DFT results

Calculations on YMnTeO6 (C2/c) with r²SCAN+U yield a calculated minimum direct band gap of 1.65 eV and a calculated band gap including spin-orbit coupling of 1.62 eV.
Calculations on Y2Be2GeO7 (P-421m) with DFT-HSE06 yield a calculated minimum direct band gap of 6.44 eV.
With r²SCAN+D3, we obtain for orthorhombic iron diselenide a calculated minimum direct band gap of 1.33 eV.
Calculations on Ti₄O₅ (#87) with r²SCAN+U yield a calculated minimum direct band gap of 1.03 eV.
Calculations on ordered In₁.₅Ga₀.₅O₃ (#206) with DFT-HSE06 yield a calculated minimum direct band gap of 2.87 eV, a calculated band gap including spin-orbit coupling of 2.79 eV, a density ρ of 6.94 g/cm3 and an energy relative to competing phases of 45 meV per atom.
With DFT-HSE06, we obtain for ordered PbTe₀.₈Se₀.₂ (#139) a calculated minimum direct band gap of 0.86 eV and a calculated band gap including spin-orbit coupling of 0.11 eV.
Calculations on KIn(BF₄)₂ (#147) with DFT-r2SCAN yield a calculated minimum direct band gap of 5.48 eV.
With DFT-HSE06, we obtain for GaTaMoO6 (P42nm) a calculated minimum direct band gap of 1.74 eV.
Calculations on CrSn(SO₄)₂ (#12) with DFT-HSE06 yield a calculated minimum direct band gap of 3.19 eV and a calculated band gap including spin-orbit coupling of 3.14 eV.
Calculations on Rb₂Co(H₂P₂O₇)₂·2H₂O (#2) with r²SCAN+U yield a calculated minimum direct band gap of 4.03 eV.
With DFT-HSE06, we obtain for HfGeO4 (I41/a) a calculated minimum direct band gap of 6.36 eV and a calculated band gap including spin-orbit coupling of 6.20 eV.
With DFT-HSE06, we obtain for CrNb₂O₆ (#15) a calculated minimum direct band gap of 2.79 eV.
With DFT-HSE06, we obtain for C₁₄H₈O₂ (#14) a calculated minimum direct band gap of 2.93 eV and a calculated band gap including spin-orbit coupling of 2.70 eV.
With DFT-HSE06, we obtain for Rb₆CuSi₂O₈ (#2) a calculated minimum direct band gap of 3.77 eV.
Calculations on KTlCr2O8 (P-3) with DFT-r2SCAN yield a calculated minimum direct band gap of 2.58 eV and a calculated band gap including spin-orbit coupling of 2.42 eV.
Calculations on Ba₃Bi₂MgO₉ (#164) with DFT-HSE06 yield a calculated minimum direct band gap of 0.78 eV, a calculated band gap including spin-orbit coupling of 0.74 eV and a calculated min. direct gap (incl. SOC) of 0.76 eV.
With DFT-HSE06, we obtain for Be₆Al₆C₃Se₅S₄ (#3) a calculated minimum direct band gap of 2.62 eV.
Calculations on RbGaSe₂ (#15) with DFT-HSE06 yield a calculated minimum direct band gap of 2.84 eV.
With DFT-HSE06, we obtain for ordered ZnSe₀.₂S₀.₈ (#119) a calculated minimum direct band gap of 3.05 eV and a calculated band gap including spin-orbit coupling of 2.99 eV.
With DFT-HSE06, we obtain for Ca₄Al₆O₁₂Te (#217) a calculated minimum direct band gap of 4.19 eV, a calculated band gap including spin-orbit coupling of 3.98 eV and a calculated min. direct gap (incl. SOC) of 3.98 eV.
Calculations on Rb2Pd3ThS6 (Fmmm) with r²SCAN+rVV10 yield a calculated minimum direct band gap of 1.45 eV and a calculated band gap including spin-orbit coupling of 1.38 eV.
Calculations on Sr₃Sc₄O₉ (#146) with HSEsol yield a calculated minimum direct band gap of 5.14 eV, a density ρ of 4.57 g/cm3 and an energy relative to competing phases of 43 meV per atom.
Calculations on C₁₄H₁₃BrN₂OS (#2) with r²SCAN+rVV10 yield a calculated minimum direct band gap of 2.77 eV.
With B3LYP, we obtain for CoS2 (Pa-3) a calculated minimum direct band gap of 1.67 eV.
With DFT-HSE06, we obtain for Sr₂HgIrO₆ (#148) a calculated minimum direct band gap of 1.70 eV.
Calculations on WMoTe4 (P-6m2) with DFT-HSE06 yield a calculated minimum direct band gap of 1.28 eV, a calculated band gap including spin-orbit coupling of 0.85 eV and a calculated min. direct gap (incl. SOC) of 0.92 eV.
Calculations on barite-type barium chromate (r²SCAN-relaxed geometry) with DFT-HSE06 yield a calculated minimum direct band gap of 4.41 eV. When it is measured, the band gap is 2.63 eV (powder, UV-visible diffuse reflectance).
With DFT-HSE06, we obtain for Sr₂HfRuO₆ (#225) a calculated minimum direct band gap of 1.74 eV.
Calculations on Na₃ErY₂S₆ (#12) with DFT-r2SCAN (remark: 4f levels left out) yield a calculated minimum direct band gap of 3.06 eV.
With DFT-HSE06, we obtain for InGa₂CrS₆ (#15) a calculated minimum direct band gap of 2.08 eV.
Calculations on AgScHfS₄ (#74) with DFT-HSE06 yield a calculated minimum direct band gap of 1.56 eV, a calculated band gap including spin-orbit coupling of 1.55 eV and a calculated min. direct gap (incl. SOC) of 1.55 eV.
With r²SCAN+rVV10, we obtain for TlGaCl4 (Pnma) a calculated minimum direct band gap of 4.68 eV and a calculated band gap including spin-orbit coupling of 4.45 eV.